Simulation summary

compound, symmetry, case, experiment, functional, remark, result
aluminum tantalate (AlTaO₄), C2/m, -, -, "the study of doping limits (r2SCAN, against HSE06's band edges)", -, VBM-referenced Fermi energy at the hole-doping limit 1.85 eV; EC − EF at the n-type doping limit 0.14 eV
Bi₅O₇I, C2/m, -, "Bi5O7I (orthorhombic, Ibca): band gap 2.59 eV (powder, UV-Vis diffuse reflectance)", r2SCAN+rVV10, -, computed energy band gap 3.13 eV
Hf₃Zn₂Ga, P3̄m1, -, -, AM05, doubtful: it includes the strain energy of another functional's geometry, E_form -0.27 eV atom⁻¹
MgHgSn₂As₄, I4̄, "magnesium-on-tin antisite, defect at 2d (0, 0.5, 0.75), synthesis conditions under which it forms most readily", -, r2SCAN+rVV10 with HSE06 band edges, further charges may be stable, formation energy (EF = Eg/2) 1.80 eV
Ba₃CaNp₂O₉, C2, -, -, r2SCAN+U, -, hull distance 37 meV/atom; density 7.16 g/cm^3
BaTi4O9, Pmmn, "Al on Ti's site, site 4e at 0.25 0.54 0.69", -, r2SCAN with HSE06 band edges, further charges may be stable, free-to-bound emission linewidth at room temperature (electron capture in charge state 0) 0.75 eV
C₂₄H₃₂N₂O₄, P1̄, -, -, r2SCAN+rVV10, -, n(C 2p) per atom summed over filled states 2.8; VBM-referenced center of mass of the occupied C 2p partial DOS -5.27 eV; n(H 1s) per atom summed over filled states 0.7; VBM-referenced center of mass of the occupied H 1s partial DOS -5.66 eV; n(O 2p) per atom summed over filled states 4.5; VBM-referenced center of mass of the occupied O 2p partial DOS -4.96 eV
La₂Pd₂Cu₃, C2/m, -, -, r2SCAN meta-GGA, "metallic, and in good metals electrons carry most of the heat", Pugh ratio (K/G) 3.18; speed of sound (longitudinal) 3.61 km/s; shear sound velocity 1.70 km/s; Debye sound velocity vD 1.91 km/s; Debye temperature TD 209 K; lower limit of lattice thermal conductivity 0.53 W/m-K
Mo₃Ga in contact with Ga₂AsP(110), -, -, -, r2SCAN with HSE06 band edges, this method failed its lab check, ΦBn 1.13 eV; ΦBp 0.68 eV
La₆NiRu₂Cl₃, C2/m, -, -, r2SCAN+rVV10, -, electric field gradient (EFG) Vzz at nickel nuclei -4.38 ×10²¹ V/m²; ηQ(Ni) 0.04; Ni quadrupolar coupling magnitude 17.1 MHz; highest zero-field quadrupole resonance frequency of the Ni nuclei 8.58 MHz; electric field gradient (EFG) Vzz at ruthenium nuclei -5.97 ×10²¹ V/m²; ηQ(Ru) 0.01
Os₂O₂BrCl₃, C2, -, -, r2SCAN+rVV10, -, volume 19.0 Å3/atom
ZrCo₄Cu, F4̄3m, moments at tetrahedral angles, -, BLYP, -, magnetization M 0.00 Bohr magnetons per atom
YGe, Pnma, -, -, r2SCAN meta-GGA, -, "plasma frequency ωp 3.69 eV; r.m.s. Fermi speed 5.35 ×10⁵ m/s; ρ·λ 19.7 ×10⁻¹⁶ Ω m²; smallest principal plasma frequency 2.20 eV; ωp,max 5.38 eV; resistivity × MFP along the best axis 9.48 ×10⁻¹⁶ Ω m²"
(112) ordered InSb₀.₅P₀.₅ surface, P4̄m2, terminated by In over SbP, -, r2SCAN+rVV10, -, average surface stress (fxx + fyy)/2 (positive in tension) 0.6 N/m
CeRuSi, P4/nmm, -, -, r2SCAN meta-GGA, -, CIE L* 74; CIE 1976 a* coordinate 1; b* 1; chroma C* 1
Tb₂TeSe₂, Immm, -, -, r2SCAN+rVV10, -, me* along a 0.19 m_0; c-axis electron effective mass 0.57 m_0; me* along b 1.3 m_0